| compound | space group | system | theory | remark | volume [Å³/atom] | measured |
|---|---|---|---|---|---|---|
| LaAuGe | P63mc | -1.5% biaxial strain in the (0001) plane | r2SCAN+SOC | - | 23.6 | unstrained LaAuGe (P63mc): volume 23.45 Å³/atom (diffraction) |
| trigonal Pb<sub>3</sub>STe<sub>2</sub> | P-3m1 | - | PBE | - | 32.3 | - |
| trigonal carborundum | P3m1 | under biaxial strain of -1.5% in the (0001) plane | PBEsol | - | 10.4 | unstrained SiC (R3m): volume 10.33 Å³/atom (diffraction) |
| triclinic K<sub>7</sub>Ni<sub>2</sub>O<sub>8</sub> | P1 | - | r2SCAN | - | 19.4 | - |
| orthorhombic BeInGaF<sub>4</sub> | Pnma | - | r2SCAN | - | 16.5 | - |
| Cu3Au-type HfIr<sub>3</sub> | - | under biaxial strain of +2.4% in the (001) plane | PBEsol | - | 15.5 | unstrained HfIr3 (Pm-3m): volume 15.13 Å³/atom (diffraction) |
| NiAs-type NiTe | P63/mmc | - | PBE | - | 18.5 | volume 18.45 Å³/atom (diffraction) |
| tetragonal yttrium disilicide | I4/mmm | - | SevenNet-0 (machine-learned potential) | doubtful: it relaxed to a cell whose proportions differ from the given one's by over 8% | 19.3 | YSi2 (P6/mmm): volume 17.71 Å³/atom (diffraction) |
| orthorhombic CsCoFeSe<sub>3</sub> | Ama2 | - | r2SCAN+rVV10 | - | 27.2 | - |
| cubic Mo<sub>3</sub>Cu | Pm-3m | - | r2SCAN | - | 14.5 | - |
| orthorhombic bismuth selenide iodide | Pnma | - | HSE06+D3 | - | 30.5 | volume 32.34 Å³/atom (293 K, diffraction) |
| Zr2MoAu | P4/mmm | - | r2SCAN | - | 19.2 | - |
| orthorhombic AgTaS<sub>3</sub> | Cmcm | - | PBE | - | 18.9 | volume 18.39 Å³/atom (diffraction) |
| wurtzite ZnSe | P63mc | - | PBE | - | 23.7 | volume 22.39 Å³/atom (diffraction) |
| rock-salt scandium monoantimonide | - | under biaxial strain of +0.5% in the (110) plane | PBEsol | - | 24.6 | unstrained ScSb (Fm-3m): volume 24.87 Å³/atom (diffraction) |
| CaF2-type cobalt disilicide | - | uniaxially strained by +0.75% along [001] | PBEsol | - | 12.5 | unstrained CoSi2 (Fm-3m): volume 12.87 Å³/atom (diffraction) |
| α-CsCl | Pm-3m | at 3 GPa | PET-OMAD-S (machine-learned potential) | - | 29.7 | CsCl (Pm-3m) at ambient pressure: volume 34.84 Å³/atom (diffraction) |
| ScAuGe | P63mc | at 2.5 GPa | PBE | - | 18.5 | ScAuGe (P63mc) at ambient pressure: volume 18.34 Å³/atom (diffraction) |
| VFeSb | F-43m | - | r2SCAN | - | 16.8 | - |
| Pt3Te2Se4 | P3m1 | - | optB86b-vdW | - | 21.9 | - |
| tetragonal KLaVO<sub>4</sub> | P4/nmm | - | r2SCAN+U | - | 13.9 | - |
| cubic lanthanum hexaboride | Pm-3m | uniaxially strained by +3% along [001] | r2SCAN | - | 10.5 | unstrained LaB6 (Pm-3m): volume 10.26 Å³/atom (diffraction) |
| hexagonal LiZrTe<sub>2</sub> | P6<sub>3</sub>/mmc | - | r2SCAN | - | 25.2 | - |
| orthorhombic Cs<sub>3</sub>AgSn<sub>4</sub> | Pmmn | - | r2SCAN | - | 44.3 | - |
| tetragonal KLiMnTe<sub>2</sub> | I-4m2 | - | r2SCAN | - | 29.8 | - |
| tetragonal Zr<sub>3</sub>TlH<sub>5</sub> | P4/nmm | spin-unpolarized | r2SCAN+rVV10 | - | 11.6 | - |
| hexagonal lanthanum sesquioxide | - | under an applied pressure of 2 GPa | r2SCAN | - | 16.1 | La2O3 (Ia-3) at ambient pressure: volume 18.62 Å³/atom (diffraction) |
| antifluorite dimagnesium silicide | - | uniaxially strained by +1.6% along [111] | PBEsol | - | 21.3 | unstrained Mg2Si (Fm-3m): volume 21.34 Å³/atom (diffraction) |
| CuAu-type In<sub>0.5</sub>Ga<sub>0.5</sub>P | - | - | LAK | - | 23.8 | - |
| Ag | Fm-3m | - | PBE | - | 18.1 | volume 17.06 Å³/atom (diffraction) |
| hexagonal Ti<sub>5</sub>ZnSb<sub>3</sub> | P6<sub>3</sub>/mcm | - | r2SCAN | - | 17.7 | - |
| cubic vanadium metal | Im-3m | under an applied pressure of 8 GPa | PBEsol | - | 12.5 | V (Im-3m) at ambient pressure: volume 13.73 Å³/atom (diffraction) |